Computed values

1. orthorhombic MgGa$_2$O$_4$ in Pnma, [100]–[010] shear strain: +2.25%: M05 calculated smallest valence-to-conduction band gap at the same k-point 5.833 eV
2. orthorhombic VHf$_2$MoC$_4$ in Pmmm: MACE-MPA-0 (machine-learned potential) (remark: without LO-TO splitting) highest optical phonon frequency at Γ 724 cm-1
3. trigonal silver fulminate (AgNCO), external pressure of 12 GPa: r²SCAN+D3(BJ)-ATM calculated energy gap 3.23 eV
4. rhombohedral ZnFe$_2$O$_4$ in R3m: r²SCAN+U ΔH$_f$ -1.69 eV/atom; vs measured: ZnFe2O4 (Fd-3m): formation enthalpy = -1172 kJ/mol (298 K, Barin's thermochemical tables)
5. orthorhombic Pb$_2$NpS$_4$ in Pbam: r²SCAN+rVV10 size of the spin moment per neptunium atom with spin-orbit interaction included 2.78 Bohr magnetons, net spin magnetic moment including spin–orbit interaction 2.87 μB per formula unit
6. tetragonal Ni$_9$SiSb$_2$ in P4/mmm: r2SCAN meta-GGA compression modulus 201 GPa
7. monoclinic NiN$_2$Se$_2$ in C2/m: r²SCAN+rVV10 average on-site force constant of Ni 238 N/m, average on-site force constant of N 795 N/m, average on-site force constant of Se 131 N/m
8. Ga2NAs in R3m, at 12 GPa: WC calculated energy gap 0.00 eV
9. orthorhombic Sr$_3$ScAs$_3$ in Pnma: r²SCAN+rVV10 electron effective mass m$_n$* (density of states) 2.1 m₀, effective density of states in the conduction band at room temperature 7.6e+19 cm^-3, energy difference between the first and second conduction bands 0.00 eV, effective hole mass 2.5 m₀, valence band DOS mass 5.2 m₀, effective valence band density of states (300 K) 2.9e+20 cm^-3
10. monoclinic Cs$_3$In$_2$PuBr$_9$ in C2/m: r²SCAN+rVV10 V/N 38.4 Å³ per atom
11. tetragonal Zr$_3$As in P4$_2$/n: DFT (PBEsol) phonon energy at 50% accumulation of the 77 K electrical resistivity 14 meV
12. tetragonal FeIr$_2$Cd$_3$ in P4/mmm: HSE06 hybrid DFT (remark: not the ground state) electronic density of states near the Fermi level (within about 0.2 eV) 0.212 states/eV per atom, spin polarisation near the Fermi level 7.90 %, highest spin moment of any atom 3.401 Bohr magnetons
13. rhombohedral ordered Cd$_{0.5}$Hg$_{0.5}$O in R$\bar{3}$m: DFT (PBEsol) minimum optical phonon frequency ω$_{min}$ at the Γ point (imaginary modes negative) 86.63 cm-1, mean phonon thermal conductivity κ$_{ph}$ at a temperature of 300 K 9.371 W m⁻¹ K⁻¹, κ$_{lat}$ ⊥ c at room temperature 7.619 W m⁻¹ K⁻¹, isotropic average of the lattice thermal conductivity tensor at room temperature in the absence of isotopic disorder 9.479 W m⁻¹ K⁻¹
14. tetragonal Tl$_4$TeCl$_2$ in I$\bar{4}$2d: r²SCAN+rVV10 V/N 31.6 Å³ per atom
15. chalcopyrite CdSiAs$_2$, Eu$_{Cd}$: r²SCAN with HSE06 band edges unpaired-electron count n$_{unp}$ at a net charge of +1 6, unpaired-electron count n$_{unp}$ at a net charge of 0 7
16. orthorhombic Ag$_2$CuF$_4$ in Cmmm: r²SCAN+U mean Ag Bader volume 20.3 Å³, mean Cu Bader volume 8.7 Å³, mean F Bader volume 13.2 Å³
17. TiVGe in I4/mmm: HSE12s minimum optical phonon frequency ω$_{min}$ at the Γ point (imaginary modes negative) 138.5 cm-1
18. L11 PtAg: r2SCAN meta-GGA modulus of rigidity (G) 58.6 GPa, tensile modulus 159 GPa, lateral contraction ratio ν 0.35, ρ 15.7 g/cm3, inverse volume compressibility 181 GPa, A^U 1.7
19. monoclinic Bi$_2$Te$_3$O$_{10}$ in C2/c, (001) in-plane biaxial strain of -0.75%: r2SCAN meta-GGA CBM effective mass 2.35 m₀
20. chalcopyrite CuInTe$_2$: vdW-DF3-opt2 longitudinal acoustic velocity (v$_L$) 3.48 km/s, transverse sound velocity 1.79 km/s, Debye temperature 189 K; vs measured: longitudinal speed of sound = 3.52 km/s (at room temperature, by ultrasonic pulse-echo, on a polycrystal), transverse speed of sound = 1.853 km/s (polycrystal, 295 K, ultrasonic pulse-echo), Debye temperature = 195 K (chalcopyrite, calorimetric, 0 K value, low-temperature specific heat)
21. η-carbide-type Ti$_4$Ni$_2$O: DFT (PBEsol) spin magnetic moment μ$_S$ on the nickel atom 0.05 Bohr magnetons
22. cubic ScCu$_4$Au in F$\bar{4}$3m, (1 0 0) surface: r2SCAN meta-GGA specific surface energy 1.72 J/m2
23. perovskite CaTiO$_3$ in Pnma, O$_{i}$: r²SCAN with HSE06 band edges (remark: By its imaginary polar vibration the perfect crystal would distort at 0 K, and these numbers are for the undistorted form) ZPL energy for hole capture by the -2 charge state 2.15 eV, Franck-Condon shift d$_{FC}$ for capture of a hole by a center of charge -2 1.18 eV, average phonon energy for hole capture in charge state -2 48 meV, S (Huang–Rhys, lower bound) for h⁺ capture at q = -2 24.5, classical hole capture barrier (q = -2) 0.20 eV, emission maximum assuming radiative hole capture by a center of charge -2 0.98 eV
24. cubic K$_2$Pt(111) contacted by trigonal IrGe$_4$(0001): r²SCAN+rVV10 with HSE06 band edges (remark: this method failed a lab check: a barrier's change between two metals on one substrate) n-type SBH 0.22 eV, p-type SBH 1.61 eV
25. tetragonal Ti$_2$Nb$_2$C$_3$ in I4/mmm, cell parameters taken from Ti$_2$W$_2$C$_3$: r2SCAN meta-GGA average nearest-neighbour interatomic distance 2.111 Å, ⟨d$_{NN}$⟩ (Nb site, 5-fold coordination) 2.134 Å
26. tetragonal SbSO in I4/mmm, -1% uniaxial strain parallel to [110]: HSE06 hybrid DFT (remark: doubtful) calculated energy gap 0.40 eV
27. orthorhombic Y$_3$Zn$_3$Sn$_2$ in Cmcm: r2SCAN meta-GGA d$_{NN}$(Zn–Zn) 2.53 Å, closest Zn–Sn contact distance 2.70 Å, closest Y–Zn contact distance 3.02 Å
28. 2H-MoS$_2$, neutral Va$_{S}$, under sulfur-rich conditions: r²SCAN+rVV10 defect formation energy (no ionic relaxation) 3.27 eV, total magnetic moment change ΔM 0.0 Bohr magnetons
29. AlHBrI in P-3m1: rev-vdW-DF2 electronic density of states near the Fermi level (within about 0.2 eV) 0.223 states/eV per atom
30. cubic BeHg$_3$S$_4$ in P$\bar{4}$3m, +2.4% biaxial (001) strain at constant perpendicular cell length: HSE06 hybrid DFT calculated energy gap 1.24 eV
31. triclinic Ag$_2$VO$_2$(AsO$_4$) in P$\bar{1}$, O$_{i}$: r²SCAN with HSE06 band edges (0/−1) CTL above the VBM 1.56 eV, (0/−1) CTL below the CBM 1.35 eV, (−1/−2) CTL above the VBM 1.82 eV, (−1/−2) CTL below the CBM 1.08 eV
32. trigonal Cs$_3$AcNp$_2$O$_9$ in P$\bar{3}$m1: r²SCAN+U number of electrons in occupied 5p states per Cs atom 5.9, DOS-weighted average of E − E$_{VBM}$ over occupied Cs 5p states -6.42 eV, number of electrons in occupied 6d states per Ac atom 1.1, DOS-weighted average of E − E$_{VBM}$ over occupied Ac 6d states -2.77 eV, number of electrons in occupied 5f states per Ac atom 0.5, DOS-weighted average of E − E$_{VBM}$ over occupied Ac 5f states -2.14 eV